DFT results

Experiment gives RbCl (Fm-3m) a volume of 35.60 Å³/atom (diffraction). When rhombohedral rubidium chloride (space group R-3m, #166) is calculated with PBEsol, the cell volume per atom is 29.4 Å^3/atom. We ran r2SCAN on tetragonal lithium scandium tetrafluoride (space group I4<sub>1</sub>/a, #88) (remark: without LO-TO splitting) and found that its ω<sub>max</sub>(Γ) is 528 1/cm. We ran HSE06 on monoclinic Sr<sub>4</sub>As<sub>4</sub>O<sub>5</sub>Se<sub>5</sub> (space group C2, #5) and found that its calculated band-gap energy is 2.57 eV. We ran Boltzmann equation in PBEsol on tetragonal Ba<sub>3</sub>WO<sub>3</sub>N<sub>2</sub> (space group I4cm, #108) (temperature: 300) and found that its PBEsol-BTE ⟨κ<sub>lat</sub>⟩ at 300 K is 1.09 W m-1 K-1. We ran r2SCAN on LiGaO2 (space group I-42d) and found that its effective mass of electrons is 0.42 m₀. We ran PBEsol on hexagonal vanadium diboride (space group P6/mmm, #191) (lattice parameters set to TaB<sub>2</sub> values) and found that its average DOS within approximately ±0.2 eV of the Fermi level is 0.591 states/eV per atom and its average Fermi velocity is 3.780 10⁵ m/s. We ran PBEsol on orthorhombic ZrVP (space group Pnma, #62) and found that its density is 6.44 g/cm^3 and its D(E<sub>F</sub>) is 0.51 per eV per atom. We ran r2SCAN on Heusler ScPd<sub>2</sub>Al (space group Fm-3m, #225) and found that its density is 7.41 g/cm^3, its ΔE vs. competing phases is -44 meV atom⁻¹, its E<sub>coh</sub> is 4.92 eV/atom and its D(E<sub>F</sub>) is 0.46 per eV per atom. We ran vdW-DF-cx on a neutral Hg-on-Se antisite in Cd2HgS2Se (space group P3m1) (under +1.6% of biaxial strain in the (0001) plane (on the ordered crystal's own axes), 24-atom cell, from the pure elements) and found that its E<sub>f</sub> is 2.80 eV. When tetragonal ordered Cd<sub>0.5</sub>Zn<sub>0.5</sub>Te (space group P-4m2, #115) is calculated with PET-OMAD-S (machine-learned potential), the shear modulus (VRH average) is 18.05 GPa, the VRH Young's modulus is 47.45 GPa, the second-order elastic constant C<sub>11</sub> is 70.80 GPa, the second-order elastic constant C<sub>12</sub> is 20.08 GPa, the second-order elastic constant C<sub>13</sub> is 35.76 GPa and the second-order elastic constant C<sub>33</sub> is 59.38 GPa. When rhombohedral Ca<sub>2</sub>SbF<sub>4</sub> (space group R-3m, #166) is calculated with r2SCAN, the density is 3.88 g/cm^3, the ΔE vs. competing phases is 42 meV atom⁻¹ and the E<sub>coh</sub> is 5.06 eV/atom. When hexagonal Li<sub>3</sub>H<sub>2</sub> (space group P6<sub>3</sub>/mmc, #194) is calculated with rev-vdW-DF2, the cell volume per atom is 10.2 Å^3/atom. When unstrained AlSb (ZnS type, F-43m) is measured, the electron mobility is 200 cm²/(V s) and the hole mobility is 420 cm²/(V s). We ran PBEsol on HSE06 bands+SOC on aluminium antimonide ([001]–[110] shear strain: +1.8%) and found that its electron mobility (directional average, 300 K) is 272.3 cm² V⁻¹ s⁻¹ and its hole mobility at 300 K averaged over x, y and z is 795.1 cm² V⁻¹ s⁻¹. When tetragonal ordered In<sub>0.5</sub>Ga<sub>0.25</sub>Al<sub>0.25</sub>As (space group P-42m, #111) is calculated with PBEsol, the shear modulus (VRH average) is 32.57 GPa, the VRH Young's modulus is 83.30 GPa, the second-order elastic constant C<sub>11</sub> is 92.19 GPa, the second-order elastic constant C<sub>12</sub> is 47.84 GPa and the second-order elastic constant C<sub>13</sub> is 48.19 GPa. We ran r2SCAN on monoclinic NaMoNF<sub>3</sub> (space group Cc, #9) and found that its formation energy per atom is -2.13 eV/atom. We ran HSE (33% exact exchange) defect energies in mass action on GaAs, doped with 10^17.2 cm⁻³ Mg, grown at 520 °C with anion share 0.6 (remark: an upper limit) and found that its log10 of the compensating charge density in cm⁻³ is 12. When Rb2GeF6 (P63mc) is measured, the volume is 16.35 Å³/atom (diffraction). We ran r2SCAN on cubic Rb2GeF6 (space group Fm-3m) and found that its cell volume per atom is 17.1 Å^3/atom. When monoclinic sodium nickelate (space group P2/c, #13) is calculated with r²SCAN+U, the total magnetic moment per atom is 0.00 μB/atom. We ran r2SCAN on LaPdGa6 (space group P4/mmm) and found that its total magnetic moment per atom is 0.00 μB/atom. When monoclinic Na<sub>5</sub>TaO<sub>5</sub> (space group C2/c, #15) is calculated with DD-r²SCANH with spin-orbit coupling, the calculated band-gap energy is 6.02 eV. When In5GaP2As4 (space group P1) is calculated with HSEsol, the calculated widest DOS gap near the Fermi level E<sub>F</sub> is 0.251 eV and the calculated gap between the highest occupied and lowest unoccupied levels is 0.251 eV. Measurements on BAs (zincblende, F-43m) find a thermal conductivity of 1000 W/(m K) (single crystal, grown by CVT with NH4I). Measurements on unstrained BAs (F-43m) find a thermal conductivity of 1160 W/(m K) (295 K, time-domain thermoreflectance). We ran PET-MAD-S 1.6 (machine-learned potential) on c-boron monoarsenide (+3.6% strain applied along the [111] axis) and found that its lowest ω<sub>opt</sub>(Γ) (< 0 if imaginary) is 632.3 1/cm, its average lattice thermal conductivity at 300 K is 1024 W m-1 K-1, its phonon thermal conductivity κ<sub>ph</sub> in the plane normal to c at 300 K is 1044 W m-1 K-1, its κ<sub>ph</sub> ∥ c at 300 K is 983.3 W m-1 K-1 and its average κ<sub>L</sub> at 300 K (isotopically pure) is 1166 W m-1 K-1. Experimentally, NaH (Fm-3m) has a formation enthalpy of -56.275 kJ/mol (298.15 K). We ran r2SCAN on hexagonal sodium hydride (space group P6<sub>3</sub>/mmc, #194) and found that its formation energy per atom is -0.23 eV/atom. We ran r2SCAN on monoclinic HfPdGe (space group P2<sub>1</sub>/m, #11) and found that its density is 11.80 g/cm^3, its ΔE vs. competing phases is -124 meV atom⁻¹, its E<sub>coh</sub> is 5.64 eV/atom and its D(E<sub>F</sub>) is 0.21 per eV per atom.